When rhombohedral DyCuS2 in R-3m is calculated with HSE06 hybrid DFT (remark: 4f levels left out), the calculated direct band gap is 3.58 eV.
We ran r2SCAN meta-GGA on orthorhombic Mn5Au3Ga in Amm2 and found that its mean atomic volume is 16 Å³/atom.
When rhombohedral Cs2CaGeBr6 in R-3 is calculated with r2SCAN+rVV10, the mass density is 4.07 g/cm^3, the energy above the convex hull of competing phases is 27 meV/atom and the E_coh is 3.39 eV per atom.
When Pt (Fm-3m) is measured, the Debye temperature is 229 K. We ran DFT-LDA on Pt in Fm-3m and found that its θD^el is 248.8 K.
As measured, GeTe (Fm-3m) has a volume of 27.16 Å³/atom (diffraction). When GeTe in R-3m is calculated with r2SCAN+rVV10, the mean atomic volume is 29 Å³/atom.
We ran r2SCAN meta-GGA on monoclinic NbSe4 in C2/c and found that its mass density is 5.21 g/cm^3, its energy above the convex hull of competing phases is 44 meV/atom, its E_coh is 3.91 eV per atom and its DOS at the Fermi level is 0.24 per eV per atom.
We ran r2SCAN+rVV10 on ThIr2PtB2 in Cmmm and found that its mean atomic volume is 14 Å³/atom.
When monoclinic Ba6B14O27 in C2 is calculated with r2SCAN meta-GGA, the calculated direct band gap is 5.35 eV.